K3MnCl5 (space group P6_3/mcm) | r2SCAN+rVV10 | maximum on-site magnetic moment 4.47 μB | magnetisation μ0M 0.00 T | energy gain of the FM state over the most stable alternative spin configuration -8 meV per magnetic atom
CeLuIr4Si4 (space group P4/mmm) | GGA-PBE | maximum on-site magnetic moment 0.48 μB | magnetisation μ0M 0.00 T | absolute DOS spin polarization at EF 0.0 % | energy gain of the FM state over the most stable alternative spin configuration -1 meV per magnetic atom
Zr2Mn2BeSn (space group Cmcm) | r²SCAN | maximum on-site magnetic moment 3.38 μB | magnetisation μ0M 0.00 T | absolute DOS spin polarization at EF 0.0 % | energy gain of the FM state over the most stable alternative spin configuration -21 meV per magnetic atom
gadolinium borate (GdBO3) (space group P-1) | r²SCAN | maximum on-site magnetic moment 6.85 μB | magnetisation μ0M 0.00 T | energy gain of the FM state over the most stable alternative spin configuration -1 meV per magnetic atom [expt.: GdBO3 (C2/c): saturation moment per atom = 1.32 μB (powder, 2 K, magnetisation saturated in 9 T)]
Y2Fe17C3 (space group R-3m) | r²SCAN | maximum on-site magnetic moment 3.00 μB | magnetisation μ0M 1.78 T | absolute DOS spin polarization at EF 39 % | energy gain of the FM state over the most stable alternative spin configuration 137 meV per magnetic atom [expt.: Y2Fe17C3 (phase not stated): saturation magnetisation = 1.26 T]
Ca2H3 (space group P-3m1) | r2SCAN+rVV10 | maximum on-site magnetic moment 0.04 μB | magnetisation μ0M 0.09 T | absolute DOS spin polarization at EF 37 %
TiOI (space group Pmmn) | r2SCAN+rVV10 (remark: the magnetic order is undecided) | maximum on-site magnetic moment 0.69 μB | magnetisation μ0M 0.18 T | absolute DOS spin polarization at EF 100 % | energy gain of the FM state over the most stable alternative spin configuration 1 meV per magnetic atom
Sr2CoGa2O7 (space group P-42_1m) | HSE | maximum on-site magnetic moment 3.12 μB | magnetisation μ0M 0.00 T
AlMoO4 (space group C2/m) | r2SCAN+U | maximum on-site magnetic moment 0.46 μB | magnetisation μ0M 0.00 T | energy gain of the FM state over the most stable alternative spin configuration -5 meV per magnetic atom
Mn2Co3NiSi2 (space group R3m) | r²SCAN | maximum on-site magnetic moment 3.36 μB | magnetisation μ0M 1.44 T | absolute DOS spin polarization at EF 100 % | energy gain of the FM state over the most stable alternative spin configuration 67 meV per magnetic atom
MnPt(CN)2 (space group R-3m) | GGA-PBEsol | maximum on-site magnetic moment 3.60 μB | magnetisation μ0M 0.00 T | absolute DOS spin polarization at EF 0.0 % | energy gain of the FM state over the most stable alternative spin configuration -97 meV per magnetic atom
TiTc2Mn (space group Fm-3m) | r²SCAN | maximum on-site magnetic moment 2.96 μB | magnetisation μ0M 0.00 T | absolute DOS spin polarization at EF 0.0 % | energy gain of the FM state over the most stable alternative spin configuration -56 meV per magnetic atom
TiPtAs (space group Pnma) | r²SCAN | maximum on-site magnetic moment 0.77 μB | magnetisation μ0M 0.23 T | absolute DOS spin polarization at EF 59 % | energy gain of the FM state over the most stable alternative spin configuration 4 meV per magnetic atom
LiGdW2O8 (space group P-1) | r2SCAN+U (remark: the magnetic order is undecided) | maximum on-site magnetic moment 6.87 μB | magnetisation μ0M 0.53 T | energy gain of the FM state over the most stable alternative spin configuration 0.0 meV per magnetic atom
Mn2RuBr7 (space group C2/m) | r²SCAN | maximum on-site magnetic moment 4.46 μB | magnetisation μ0M 0.00 T | energy gain of the FM state over the most stable alternative spin configuration -8 meV per magnetic atom
Co7Si3 (space group R-3m) | r²SCAN | maximum on-site magnetic moment 1.73 μB | magnetisation μ0M 0.97 T | absolute DOS spin polarization at EF 43 % | energy gain of the FM state over the most stable alternative spin configuration 58 meV per magnetic atom
MnFeF5 (space group C2/c) | r2SCAN+U | maximum on-site magnetic moment 4.13 μB | magnetisation μ0M 0.00 T | energy gain of the FM state over the most stable alternative spin configuration -83 meV per magnetic atom
MnBrCl (space group C2/m) | r2SCAN+rVV10 | maximum on-site magnetic moment 4.44 μB | magnetisation μ0M 0.00 T | energy gain of the FM state over the most stable alternative spin configuration -5 meV per magnetic atom
RbRh2VTe6 (space group P-31m) | r2SCAN+rVV10 (remark: the magnetic order is undecided) | maximum on-site magnetic moment 1.89 μB | magnetisation μ0M 0.06 T | absolute DOS spin polarization at EF 22 % | energy gain of the FM state over the most stable alternative spin configuration 0.0 meV per magnetic atom
K2HgCoO4 (space group C2) | r2SCAN+U | maximum on-site magnetic moment 2.92 μB | magnetisation μ0M 0.00 T | energy gain of the FM state over the most stable alternative spin configuration -3 meV per magnetic atom
Mn4AsP3 (space group P-6m2) | r²SCAN | maximum on-site magnetic moment 3.51 μB | magnetisation μ0M 0.00 T | absolute DOS spin polarization at EF 0.0 % | energy gain of the FM state over the most stable alternative spin configuration -179 meV per magnetic atom
NiFeOF3 (space group Amm2) | r2SCAN+U | maximum on-site magnetic moment 3.85 μB | magnetisation μ0M 0.00 T | energy gain of the FM state over the most stable alternative spin configuration -87.8 meV per magnetic atom
K3Cu3NiF12 (space group R-3m) | r²SCAN | maximum on-site magnetic moment 1.57 μB | magnetisation μ0M 0.10 T | absolute DOS spin polarization at EF 100 %
gadolinium titanium tantalate (GdTiTaO6) (space group P312) | r²SCAN | maximum on-site magnetic moment 6.88 μB | magnetisation μ0M 0.71 T | energy gain of the FM state over the most stable alternative spin configuration 0.0 meV per magnetic atom
CoSeO4·H2O (space group C2/c) | r2SCAN+U | maximum on-site magnetic moment 2.62 μB | magnetisation μ0M 0.00 T | energy gain of the FM state over the most stable alternative spin configuration -6 meV per magnetic atom
Ba3NiSi (space group P-6m2) | r2SCAN+rVV10 | maximum on-site magnetic moment 0.14 μB | magnetisation μ0M 0.07 T | energy gain of the FM state over the most stable alternative spin configuration 140 meV per magnetic atom
Fe3CoBe2 (space group Fmm2) | r²SCAN | maximum on-site magnetic moment 2.75 μB | magnetisation μ0M 1.73 T | absolute DOS spin polarization at EF 26 % | energy gain of the FM state over the most stable alternative spin configuration 160 meV per magnetic atom
Ba8Mn2O9 (space group P-4m2) | r²SCAN | maximum on-site magnetic moment 3.70 μB | magnetisation μ0M 0.00 T | absolute DOS spin polarization at EF 0.0 % | energy gain of the FM state over the most stable alternative spin configuration -151 meV per magnetic atom
Ca2CuOsO6 (space group P21/c) | r²SCAN | maximum on-site magnetic moment 0.83 μB | magnetisation μ0M 0.10 T | absolute DOS spin polarization at EF 100 %
V2F5 (space group C2) | r2SCAN+U (remark: the magnetic order is undecided) | maximum on-site magnetic moment 1.96 μB | magnetisation μ0M 0.69 T | absolute DOS spin polarization at EF 100 % | energy gain of the FM state over the most stable alternative spin configuration 3 meV per magnetic atom
Cs2Cr2Cl5F (space group Cc) | r2SCAN+U+rVV10 | maximum on-site magnetic moment 3.10 μB | magnetisation μ0M 0.00 T | energy gain of the FM state over the most stable alternative spin configuration -12.2 meV per magnetic atom
Ca2CoH4 (space group I4/mmm) | r²SCAN | maximum on-site magnetic moment 1.19 μB | magnetisation μ0M 0.00 T | absolute DOS spin polarization at EF 0.0 % | energy gain of the FM state over the most stable alternative spin configuration -159.9 meV per magnetic atom